Calculated properties

Within PBEsol+DMFT, the (110) surface of CuPdV3 (I4mm, no. 107) (6.4 Å film) is found to have an electronic heat capacity coefficient of 18.330 mJ/(mol K²). TiBi4 (Ibam) was studied in PBEsol+DMFT, where its electronic heat capacity coefficient equals 8.635 mJ/(mol K²). Within PBEsol+DMFT, MnTaC (P-62m, no. 189) is found to have an electronic heat capacity coefficient of 5.319 mJ/(mol K²). ruthenium(IV) oxide (RuO2) (P4_2/mnm, no. 136) (+1.5% uniaxial strain along [100], other dimensions held) was studied in PBEsol+DMFT, where its electronic heat capacity coefficient equals 15.936 mJ/(mol K²). Experimentally, RuO2 (P42/mnm) has a Sommerfeld coefficient of 5.13 mJ/(mol K²) (from 1.1 to 10 K, from the heat capacity, on a single crystal). Within PBEsol+DMFT, cobalt digermanide (CoGe2) (I4/mcm, no. 140) is found to have an electronic heat capacity coefficient of 3.783 mJ/(mol K²). Within PBEsol+DMFT, WVS3Se (P3m1, no. 156) is found to have an electronic heat capacity coefficient of 13.476 mJ/(mol K²). Co5Zr (Cmmm, no. 65) was studied in PBEsol+DMFT, where its electronic heat capacity coefficient equals 60.06 mJ/(mol K²). Within PBEsol+DMFT, the (110) surface of CuIrO4 (I4_1md, no. 109) (4.4 Å film) is found to have an electronic heat capacity coefficient of 40.170 mJ/(mol K²).